{"compound": "hexagonal Na6ZnO4 (sodium zinc oxide)", "space_group": "P63mc, #186", "method": "r²SCAN", "average Bader charge of Na [e]": 0.84, "average Bader charge of Zn [e]": 1.10, "average Bader charge of O [e]": -1.53}
{"compound": "cubic intermetallic MgAg2In", "space_group": "Fm-3m, #225", "method": "r²SCAN", "wavenumber shift per unit pressure of the highest-lying mode [cm-1/GPa]": 5.4, "−∂ln ν/∂ln V for the topmost phonon mode": 2.11, "minimum of −∂ln ω_i/∂ln V over modes with ω_i ≥ 50 cm-1": 2.11, "K_0 [GPa]": 79}
{"compound": "tetragonal Zr2VPdN (zirconium vanadium palladium nitride)", "space_group": "P4/mmm, #123", "method": "r²SCAN", "unscreened plasma frequency [eV]": 3.02, "r.m.s. Fermi speed [×10⁵ m/s]": 4.04, "product of electrical resistivity ρ and carrier mean free path λ [×10⁻¹⁶ Ω m²]": 24.6, "minimum unscreened plasma frequency [eV]": 1.96, "highest plasma frequency ω_p in any direction [eV]": 3.43, "figure of merit ρλ along the optimal transport axis [×10⁻¹⁶ Ω m²]": 20.1}
{"compound": "triclinic SrV4O10 (strontium vanadium oxide)", "space_group": "P-1, #2", "method": "r2SCAN+U", "slope of E_g versus pressure [meV/GPa]": -23.5, "calculated dE_g/d ln V [eV]": 2.05, "calculated derivative of the smallest direct gap with respect to ln V [eV]": 1.91, "logarithmic volume derivative of the magnetic moment": -0.02, "bulk modulus of elasticity [GPa]": 87.3}
{"compound": "monoclinic Sr3La3P3TeSe2", "space_group": "Cm, #8", "method": "r²SCAN", "remark": "doubtful", "electron band mass [mₑ]": 0.40}
{"compound": "tetragonal AgCuO2 (silver copper oxide)", "space_group": "I4122, #98", "method": "r2SCAN shifted to the HSE06 gap", "zero-frequency electronic refractive index": 3.79, "ion-clamped dielectric constant": 14.3, "real refractive index (589 nm)": 3.77, "long-wavelength refractive-index anisotropy": 0.367, "birefringence at 589 nm": 0.909, "E_onset (direct absorption, α = 1/μm) [eV]": 1.73}
{"compound": "orthorhombic silver antimony sulfide", "space_group": "Pnma, #62", "system": "temp. 300 K", "experimental value": "AgSbS2 (alloy, Fm-3m): thermal conductivity 0.4 W/(m K) (300 K)", "method": "r2SCAN+rVV10", "lattice thermal conductivity κ_L [W/m-K]": 0.79, "lattice contribution to thermal conductivity in the isotopically pure limit [W/m-K]": 0.80, "lattice thermal conductivity at a grain size of 100 nm [W/m-K]": 0.71, "thermal diffusivity due to phonons [mm²/s]": 0.47, "volumetric heat capacity at constant volume [MJ/(m³ K)]": 1.68, "heat-capacity-weighted anharmonic linewidth (% of frequency)": 8.0}
{"compound": "rhombohedral sodium indate", "space_group": "R-3m, #166", "method": "r²SCAN", "shear modulus [GPa]": 64, "E [GPa]": 159}
{"compound": "monoclinic Ca3MgU2N6 (calcium magnesium uranium nitride)", "space_group": "C2/m, #12", "method": "r²SCAN", "effective electron mass in the c direction [mₑ]": 0.70, "electron effective mass m_e* along the b direction [mₑ]": 2.1, "electron effective mass perpendicular to the bc plane [mₑ]": 2.1}
{"compound": "hexagonal Cs2Mo3As3 (cesium molybdenum arsenide)", "space_group": "P-6m2, #187", "method": "r2SCAN+rVV10", "mean imaginary part of the interband dielectric function from 800 to 2500 nm": 4.3}
{"compound": "triclinic C16H13NO7Zn", "space_group": "P-1, #2", "method": "r2SCAN+rVV10 shifted to the HSE06 gap", "zero-frequency electronic refractive index": 1.83, "ion-clamped dielectric constant": 3.33, "real refractive index (589 nm)": 1.89, "long-wavelength refractive-index anisotropy": 0.459, "birefringence at 589 nm": 0.541, "V_d": 16}
{"compound": "Ni2B(101) on Cr2AlC(0001)", "method": "r2SCAN+rVV10", "work of separation W_sep [J/m^2]": 5.15, "minimum atom–atom distance between film and substrate [Å]": 2.12, "work function of Ni2B minus that of Cr2AlC [eV]": 0.252}